Task: estimate the r²SCAN+rVV10 result for Li2S(110) on CuInS2(101), lattice match 2.
Answer: interfacial work of separation 0.552 J/m², shortest film–substrate distance 2.32 Å and interfacial dipole -1.06 eV

Q: What does HISS+SOC give for wakefieldite (yttrium orthovanadate) (sheared by +1.5% between the [001] and [100] axes)?
A: The calculated minimum direct energy gap is 5.391 eV, the ΔE vs. the undeformed cell is 0.490 meV per atom and the τ_shear is 0.800 GPa.
When unstrained YVO4 (zircon, I41/amd) is measured, the band gap is 3.8 eV (single crystal, optical absorption and reflectance).

Q: What does r²SCAN+rVV10 with HSE06 band edges give for the point defect Cl_S in rocksalt barium sulfide (growth conditions most conducive to defect formation)?
A: The defect formation energy ΔH_D,q (q = +1, E_F = E_V) is -2.85 eV and the defect formation energy ΔH_D,q (q = 0, E_F = E_V) is 0.24 eV.

Task: estimate the PBEsol+U result for BaV3(BO3)4 (P1, #1).
Answer: highest polar LO phonon frequency 1365 cm⁻¹

Q: What does DFT-r2SCAN give for Ca3(BO3)2 (Pnnm)?
A: The total magnetic moment per atom is 0.00 μB per atom.

Q: What does DFT-r2SCAN give for CaCu6As2 (P4/mmm, #123)?
A: The C11 is 153 GPa, the C12 is 9.3 GPa, the C13 is 80.4 GPa, the C33 is 114 GPa, the C44 is 23.5 GPa and the C66 is 12.1 GPa.

Task: estimate the DFT-r2SCAN result for Ti2ZrAl6 (P6/mmm, #191).
Answer: density 3.866 g cm⁻³, average nearest-neighbor distance 2.628 Å, cell parameter a 7.584 Å, c lattice constant 3.008 Å and mean bond length between the Ti site and its 14 nearest neighbours 2.941 Å

Q: What does HSE06+D3 give for titanium beryllide (I4/mmm, #139)?
A: The polycrystalline shear modulus G is 168 GPa, the orientation-averaged Young's modulus is 362 GPa, the ν_iso is 0.0783, the elastic tensor component C11 is 422 GPa, the elastic tensor component C12 is -9.6 GPa and the elastic tensor component C13 is 24.0 GPa.
Measurements on it find a shear modulus of 128 GPa (D2b), a Young's modulus of 282 GPa (D2b) and a Poisson's ratio of 0.099 (D2b).

Q: What does r²SCAN with HSE06 band edges give for O vacancy in La2MoO6 (I41/acd) (site 16e at 0.24 0 0.25) (remark: further charges may be stable)?
A: The zero-phonon line energy E_ZPL for capture of a hole by the defect with charge +1 is 2.84 eV, the relaxation energy for hole capture in charge state +1 is 0.88 eV, the average phonon energy for hole capture in charge state +1 is 78 meV, the lower bound on the electron–phonon coupling strength (Huang–Rhys S) for hole capture at defect charge +1 is 11.4, the classical activation energy for non-radiative capture of a hole by the defect with charge +1 is 1.09 eV and the luminescence band maximum for radiative capture of a hole by the defect with charge +1 is 1.96 eV.

Task: estimate the DFT-r2SCAN result for ordered Cd0.25Zn0.75Te (P3m1, #156).
Answer: density 5.634 g cm⁻³, average nearest-neighbor distance 2.670 Å, cell parameter a 4.386 Å, c lattice constant 14.49 Å and mean bond length between the Te site and its 4 nearest neighbours 2.698 Å

Task: estimate the AM05 result for the neutral point defect V_Sr (8-fold site) in Sr4Mg3Al (P4/mmm, #123) (32-atom supercell, referenced to the pure elements) (remark: doubtful: it includes the strain energy of another functional's geometry).
Answer: formation energy E_f 1.84 eV

Q: What does r²SCAN+U shifted to the HSE06 gap give for Li3FeV(P2O7)2 (P1, #1)?
A: The calculated optical absorption onset relative to E_g is 2.05 eV, the photon energy at which the direct absorption coefficient reaches 10 μm⁻¹ is 4.45 eV, the absorption coefficient at 589 nm from direct transitions is 0.00 per μm and the theoretical maximum power conversion efficiency of a 0.5 μm thick solar cell from direct absorption is 0.2 %.